crystal  space group  case  functional  remark  result  experiment
monoclinic Pb2CrUO6  C2/m  -  r2SCAN+U  -  calculated smallest direct gap 2.12 eV; bandgap calculated with spin–orbit coupling (SOC) 1.56 eV  -
melt-quenched amorphous 36.9ZrO2–30.2HfO2–11.7Y2O3–21.2TiO2 (mol%)  -  -  r2SCAN+rVV10  a learned potential made the glass  mass density ρm 6.294 g/cm³; Young's modulus (Y) 135 GPa; mean coordination of the cations 6.39; average bond length 2.136 Å; formation energy relative to the pure elements -3.66 eV atom⁻¹  -
tetragonal BaPdPtGe2  I-4m2  -  r²SCAN  -  ε2 at 0.5 eV excluding the intraband (Drude) term 34; ε2 at 0.75 eV excluding the intraband (Drude) term 16; ε2 at 1 eV excluding the intraband (Drude) term 10; ε2 at 1.25 eV excluding the intraband (Drude) term 12; ε2 at 1.5 eV excluding the intraband (Drude) term 22; ε2 at 2 eV excluding the intraband (Drude) term 16  -
FeCo(110) grown on yttrium scandate (001)  -  -  r2SCAN+rVV10  -  shortest nearest-neighbor distance across the interface 1.89 Å; dipole-induced potential shift at the interface 1.48 eV  -
orthorhombic PrPd2Ge  Pnma  -  r²SCAN  -  elastic modulus c44 25.6 GPa; elastic modulus c55 48.3 GPa; elastic modulus c66 37.2 GPa  -
SrAg4Al6  P-6m2  -  r²SCAN  -  V/N 19 A^3/atom  -
orthorhombic Ag2ICl2  Immm  -  r²SCAN  -  mass per unit volume 5.02 g/cm³; cohesive energy Ec 2.41 eV atom⁻¹; density of states at the Fermi level 0.37 per eV per atom  -
orthorhombic MgZn2HgSe4  Fmm2  -  HSE  -  energy relative to the ordered I-4 structure 5.524 meV per atom  -
monoclinic Ga4SiO8  C2/m  Cl dopant on an O site, on the 4i (0.35, 0, 0.54) site  r2SCAN with HSE06 band edges  -  number of unpaired electrons per defect of charge +1 0.00; number of unpaired electrons per defect of charge 0 1; number of unpaired electrons per defect of charge -1 0.00  -
monoclinic La3Ga2Ge2  C2/m  -  r²SCAN  -  ΔEf -0.9 eV atom⁻¹  -
wurtzite ZnO  P63mc  +0.5% uniaxial strain along [1-100]  r2SCAN+D3(BJ)  -  calculated minimum direct band gap 1.246 eV  unstrained ZnO (wurtzite, P63mc): band gap = 3.2 eV
hexagonal Cs3ReCl8  P6_3mc  -  r2SCAN+rVV10  -  mean Bader effective charge QB of Cs 0.87 e; mean Bader effective charge QB of Re 1.97 e; mean Bader effective charge QB of Cl -0.57 e  -
Nb2SnC MAX phase  P63/mmc  -  r²SCAN  -  shear modulus G 83.5 GPa; Young's modulus (Y) 215 GPa; Poisson's ratio ν 0.29; mass per unit volume 8.26 g/cm³; K 170 GPa; AU 0.24  Young's modulus = 216 GPa, density = 8.4 g/cm³ (theoretical density from lattice parameters), bulk modulus = 180 GPa (211 MAX phase, hexagonal, powder, 300 K, high-pressure synchrotron XRD in DAC)
Ba3ZnTa2O9  P-3m1  -  r2SCAN with the gap of HSE06, with independent particles  -  largest principal refractive index in the long-wavelength limit 2.07; single-oscillator energy E0 9.5 eV  -
monoclinic Hf3Zr2In2  C2/m  -  r²SCAN  -  elastic modulus c44 76.2 GPa; elastic modulus c55 52.4 GPa; elastic modulus c66 82.3 GPa; elastic modulus c15 -6.0 GPa; elastic modulus c25 -0.6 GPa; elastic modulus c35 1.9 GPa  -
rhombohedral ZnInGaO4  R3m  Au dopant on a Zn site, at the allowed chemical potentials that minimize its formation energy  r2SCAN with HSE06 band edges  -  formation energy with the Fermi level at midgap 2.35 eV  -
melt-quenched amorphous B44Si34C22 (2.098 g/cm3)  -  -  r2SCAN+rVV10  a learned potential made the glass; the alloy has partly unmixed; this method failed its lab check; its conductivities tend to be low  vibrational thermal conductivity at 100 K in the Allen–Feldman model 0.389 W/mK; vibrational thermal conductivity at 150 K in the Allen–Feldman model 0.590 W/mK; vibrational thermal conductivity at 200 K in the Allen–Feldman model 0.730 W/mK; vibrational thermal conductivity at 250 K in the Allen–Feldman model 0.824 W/mK; vibrational thermal conductivity at 400 K in the Allen–Feldman model 0.968 W/mK; vibrational thermal conductivity at 500 K in the Allen–Feldman model 1.01 W/mK  -
triclinic C11H8BrNO3  P-1  -  r2SCAN+rVV10  -  elastic modulus c44 9.8 GPa; elastic modulus c55 8.7 GPa; elastic modulus c66 5.9 GPa; elastic modulus c14 0.0 GPa; elastic modulus c15 -1.1 GPa; elastic modulus c16 -0.3 GPa  -
SrVxNb1−xO3 (x = 0.5)  Pm-3m  statistically disordered mixed crystal  r2SCAN+U  -  V/N 12 A^3/atom  -
orthorhombic MgCd2S3  Imm2  N dopant on a S site, site multiplicity 2, Wyckoff letter b, coordinates 0, 0.5, 0.27  HSE  further charges may be stable  ε(3+/2+) − Ev 0.10 eV; Ec − ε(3+/2+) 2.68 eV; ε(2+/1+) − Ev 0.59 eV; Ec − ε(2+/1+) 2.19 eV; ε(1+/1-) − Ev 0.81 eV; Ec − ε(1+/1-) 1.97 eV  -
trigonal Zn3STe2  P3m1  uniaxial [1-100] strain of +0.5%  HSE  -  V/N 26 A^3/atom  -
orthorhombic Mo2C  Pnnm  -  r²SCAN  -  Mo RMS displacement per axis at 298 K 0.055 Å; C RMS displacement per axis at 298 K 0.063 Å  -
C14H12BrN5O2  P-1  -  r2SCAN+rVV10 shifted to the HSE06 gap  -  refractive index for 589 nm light polarised at an angle of 38° to the b-axis 1.63; 589 nm refractive index along an indicatrix axis inclined at 53° to a 1.95; refractive index n for 589 nm light polarised at 38° to the c axis 2.18  -
Zn3WN4  Pmn21  neutral Zn vacancy, Zn-rich  r²SCAN  -  ΔEf 4.9 eV  -